r2SCAN+rVV10 run on K2ReI2Br4 (C2/m) finished: energy above hull = 8 meV/atom, cohesive energy = 3.12 eV/atom, density = 4.63 g/cm³, formation energy with spin-orbit coupling = -1.029 eV/atom
LDA run on TiRuRh2 (P4/mmm) finished: density of states within about 0.2 eV of the Fermi level = 1.032 states/eV per atom, mean Fermi velocity = 4.087 10⁵ m/s
optB88-vdW run on hexagonal pentatitanium trisilicide finished: spin moment of Ti = 0.00 μB
the study of doping limits (r2SCAN, against HSE06's band edges) run on CuAu-type GaInP2 finished: n-type doping limit below the conduction-band bottom = -0.39 eV, p-type doping limit above the valence-band top = -0.48 eV
MS-B86bl run on Cu2AuAsTe4 (No. 121), lattice fixed to that of AgCu2AsTe4 finished: density of states within about 0.2 eV of the Fermi level = 0.321 states/eV per atom
r2SCAN run on MnVH4 (No. 123) finished: largest atomic moment = 3.23 μB, magnetisation = 0.00 T, size of the spin polarisation at Fermi level = 0.00 %, lead of parallel spins over the best other order = -70 meV per magnetic atom
r2SCAN run on BaLaTaO5 (Pnma), no spin finished: density = 7.18 g/cm³, cohesive energy = 6.93 eV/atom
r2SCAN+rVV10 run on KOH·4H2O (P21/c) finished: bulk over shear modulus = 2.83, longitudinal sound speed = 4.39 km/s, transverse sound speed = 2.15 km/s, mean sound speed = 2.42 km/s, Debye temperature = 349 K, minimum lattice thermal conductivity = 1.1 W/(m K)
GFN1-xTB (tight binding) run on AlGa2BP4 (No. 38) finished: lowest optical phonon at the zone centre (negative if imaginary) = 71.91 cm⁻¹
r2SCAN run on Pd3HfMg2 (No. 65) finished: plasma frequency = 5.04 eV, rms Fermi velocity = 6.10 ×10⁵ m/s, resistivity times mean free path = 12.4 ×10⁻¹⁶ Ω m², lowest plasma frequency = 4.80 eV, highest plasma frequency = 5.27 eV, resistivity times mean free path along best axis = 11.6 ×10⁻¹⁶ Ω m²
r2SCAN run on La3Mg3AuTl2 (P-62m) finished: absorption of a small sphere in water (400 to 700 nm) = 21 μm²/μm³, absorption of a small sphere in water (700 to 1350 nm) = 5.6 μm²/μm³
PBEsol run on pyrochlore-type scandium pyrosilicate, -3% biaxial strain in (111), no Poisson relaxation finished: lowest optical phonon at the zone centre (negative if imaginary) = 74.12 cm⁻¹, mean electronic relative permittivity = 4.405, long-wavelength refractive index (mean over directions) = 2.099, birefringence (extraordinary less ordinary index) = 0.006 [measured: unstrained Sc2Si2O7 (thortveitite, C2/m): refractive index = 1.756 (single crystal, at 589 nm, least principal value)]
r2SCAN run on (123)-oriented Be4Ni5Si2 surface (No. 71), without spin polarization finished: work function = 5.06 eV
r2SCAN run on L12 MnPt3 (Pm-3m) finished: sizes of spin moments (with spin-orbit coupling, Mn) = 4.04 μB, sizes of spin moments (with spin-orbit coupling, Pt) = 0.19 μB, net spin moment (with spin-orbit coupling) = 4.54 μB per formula unit
r2SCAN run on YScNi2Sb2 (P-4m2) finished: calculated band gap = 0.36 eV
PBEsol run on Ta5V (Cmmm), +2.25% biaxial strain in the (010) plane, other dimensions held finished: lowest optical phonon at the zone centre (negative if imaginary) = 76.17 cm⁻¹
r2SCAN + spin-orbit coupling run on FeHfMgSc (No. 99) finished: orbital moments (spins along c, Sc) = -0.002 μB, orbital moments (spins along c, Fe) = 0.034 μB, orbital moments (spins along a, Sc) = -0.001 μB
r2SCAN+U run on Li2MnVP2O8F2 (No. 2) finished: energy above hull = 8 meV/atom, density = 3.31 g/cm³
r2SCAN run on Zn2Cu3Ni (No. 12) finished: states at the Fermi level per eV per atom of its element (Ni 3d) = 0.48, states at the Fermi level per eV per atom of its element (Cu 3d) = 0.074, states at the Fermi level per eV per atom of its element (Zn 3d) = 0.007
r2SCAN run on SrB4S7 (No. 31) finished: largest shear thickness coupling k2 = 0.1 %, largest clamped film e31f = 0.05 C/m², largest harvesting figure = 0.02 GPa
r2SCAN+DMFT at 600 K with a fixed double counting, paramagnetic run on Al5Pd6Co4Zr2Sc3 (No. 119), double counting: fixed, bands: r2scan, kelvin: 600 finished: paramagnet's gap by DMFT = 0.0 eV, paramagnet's largest lasting local moment along one axis by DMFT = 0.60 μB, largest instantaneous local moment along one axis by DMFT = 1.46 μB
r2SCAN run on InMgSi (No. 164) finished: density = 3.82 g/cm³, energy above competing phases = 109 meV/atom, cohesive energy = 2.92 eV/atom, states at Fermi level = 0.19 per eV per atom
r2SCAN+rVV10 run on tetragonal calcium dichloride finished: energy above hull = 13 meV/atom, cohesive energy = 4.41 eV/atom, density = 2.19 g/cm³ [measured: CaCl2 (Pnnm): cohesive energy = 4.214 eV per atom, density = 2.16 g/cm³ (298 K)]
r2SCAN run on AgPt2Se3 (P-3m1) finished: electron mass (in the ab plane) = 0.16 m_e, electron mass (along c) = 0.45 m_e
r2SCAN run on Pd5Sb (No. 65) finished: resistivity times mean free path along worst axis = 14.3 ×10⁻¹⁶ Ω m²
r2SCAN run on Pu3Na5O12 (No. 189) finished: sizes of spin moments (with spin-orbit coupling, Pu) = 1.49 μB, net spin moment (with spin-orbit coupling) = 4.62 μB per formula unit
r2SCAN+rVV10 run on AuSr2As2 (No. 12) finished: electrons per atom (filled shells, Au 5d) = 9.7, band centre from the Fermi level (filled shells, Au 5d) = -5.46 eV, electrons per atom (filled shells, As 4s) = 1.8, band centre from the Fermi level (filled shells, As 4s) = -11.07 eV, electrons per atom (filled shells, As 4p) = 4.4, band centre from the Fermi level (filled shells, As 4p) = -2.84 eV
PET-OMAD-S (machine-learned potential) run on NbV (No. 65) (remark: without LO-TO splitting) finished: top optical phonon = 222 cm⁻¹
B3LYP run on Tl2TeBr6 (No. 128) finished: calculated least direct gap = 3.48 eV [measured: optical gap = 2.06 eV (optical)]
PET-OMAD-S (machine-learned potential) run on AuPd2V (No. 123) finished: elastic constant C44 = 77.15 GPa, Poisson's ratio (Hill average) = 0.348, longitudinal speed of sound in a polycrystal = 4.624 km/s, transverse speed of sound in a polycrystal = 2.231 km/s, elastic Debye temperature = 304.9 K
r2SCAN run on Cd2Zn5Te7 (R3m) finished: lattice constant a = 4.403 Å, lattice constant c = 76.05 Å, density = 5.638 g/cm³, mean distance to the nearest neighbour = 2.670 Å
HSE06 run on 4H-carborundum (No. 186), defect pair of a P substitutional on C and a F interstitial defect (P_C–F_i) (remark: P_C–F_i(+2) is lower with its parts further apart) finished: binding energy (positive if they attract) (P_C(+1) + F_i(+1) → P_C–F_i(+2)) = -0.61 eV